DFT results

PBE predicts that Hf2Nb3 (space group R-3m) (wavelength: 633, thickness: 10) has a smallest principal plasma frequency ħω_p of 4.45 eV, a spectral reflectance at 633 nm of 53 %, a −ε_1/ε_2 at 633 nm of 0.25, a L* colour parameter of 77, an a* of 0.00 and a b* of -1.
r2SCAN+D4 predicts that AlI3 (space group C2/m) has a cell volume per atom of 41.8 A^3/atom. Experimentally, AlI3 (P21/c) has a volume of 41.17 Å³/atom (diffraction).
Boltzmann equation in r2SCAN gives CaTiO3 (space group R-3) (temperature: 600) a r2SCAN direction-averaged lattice thermal conductivity κ_L at 600 K of 4.2 W m⁻¹ K⁻¹.
r2SCAN+rVV10 gives NiTaRbAs₂ (space group I4̄m2, #119) a mass per unit volume of 6.90 g/cm³, an energy above the convex hull of competing phases of -17 meV atom⁻¹ and an E_coh of 4.60 eV per atom.
PBEsol gives WMoCa₂O₈ (space group I4̄, #82) a compression modulus of 82 GPa.
PBEsol+U+V gives Fe2GeO5 (space group P1) (element: Fe) an average Hubbard interaction ⟨U⟩ by the linear-response (LR) method of 6.16 eV, a linear-response inter-site V averaged over the ligands of 1.02 eV and a d-orbital contribution to the valence band maximum from PBEsol+U+V of 13 %.
r2SCAN predicts that V₂CuO₆ (space group P1̄, #2) has a cell volume per atom of 12.3 A^3/atom.
r2SCAN+U predicts that WFeMn₂O₆ (space group P1, #1) has a mass per unit volume of 6.49 g/cm³.
PBE predicts that SnCoZr (space group P6̄2m, #189) has a shear modulus μ of 65.3 GPa and an elastic modulus (E) of 169 GPa.
PBE gives Ta₄B₇ (space group P6̄m2, #187) a heat of formation of -0.71 eV per atom.
PBE gives MgK₂Cl₄ (space group I4/mmm, #139) a heat of formation of -1.97 eV per atom.
r2SCAN+rVV10 gives Cr₂SeS₂ (space group C2/m, #12) a heat of formation of -0.94 eV per atom.
r2SCAN with spin-orbit coupling gives BeCdGeSe₄ (space group I4̄, #82) a Rashba coupling strength α_R at the bottom of the conduction band in r2SCAN of 0.02 eV Å and a valley splitting Δ_v of the valence band edge at the r²SCAN level of 0.000 meV.
LDA predicts that Ru₂CaAs₂ (space group I4/mmm, #139) has an electronic density of states near the Fermi level (within about 0.2 eV) of 0.301 states/eV per atom.
PBEsol predicts that NaNCO (space group R3m, #160) (-2% (112̄0) biaxial strain) has a computed direct band gap of 4.587 eV.
SCAN gives zinc-blende InAs (space group F-43m) (at 4.5 GPa) a cell volume per atom of 26.4 A^3/atom. Experiment gives InAs (F-43m) at ambient pressure a volume of 27.79 Å³/atom (diffraction).
PBEsol gives beta-Na₃PS₄ a maximum longitudinal piezoelectric stress coefficient of 1.04 C/m2, a d_h of 0.0 pC/N, a maximum thickness-extensional electromechanical coupling k_t² of 27.5 % and a highest piezoelectric coupling k² for thickness-shear vibration of 78.8 %.
PET-OMAD-S (machine-learned potential) gives TaW2Cu (space group F-43m) a shear modulus (VRH average) of 36.40 GPa, a Hill-averaged Young's modulus of 103.7 GPa, a C11 of 232.1 GPa, a C12 of 229.3 GPa, a C44 of 114.7 GPa and a ν_VRH of 0.425.
PBEsol+U+V predicts that V₃K₂SbO₁₀ (space group Pna2₁, #33) (element: V) has an average Hubbard interaction ⟨U⟩ by the linear-response (LR) method of 6.59 eV, a linear-response inter-site V averaged over the ligands of 1.57 eV and a d-orbital contribution to the valence band maximum from PBEsol+U+V of 39 %.
r2SCAN predicts that Al₂CaN₂ (space group P6₃/mmc, #194) has a computed band gap of 1.64 eV.
PET-OMAD-S (machine-learned potential) gives Sb3AlP4 (space group P-4m2) a wavenumber of the lowest-lying optical phonon at the Brillouin zone centre (negative if imaginary) of -66.14 1/cm.
LDA gives a neutral vacant Ta site (Va(Ta)) in A15 SnTa₃ (supercell of 32 atoms) a mean outward NN displacement Δr around the defect of 0.011 angstrom and a largest displacement magnitude among host-lattice atoms of 0.067 angstrom.
PBE predicts that a Ti dopant on a Hf site (Ti(Hf)) in rock-salt HfC (1 in every 16 substituted) (remark: doubtful) has an energy of substitution of 0.61 eV.
r2SCAN+U gives FeMnY₂O₆ (space group P2₁/c, #14) a maximum local moment m_max of 3.94 μ_B and an energy change from FM to the most stable non-FM ordering of -73 meV per magnetic atom.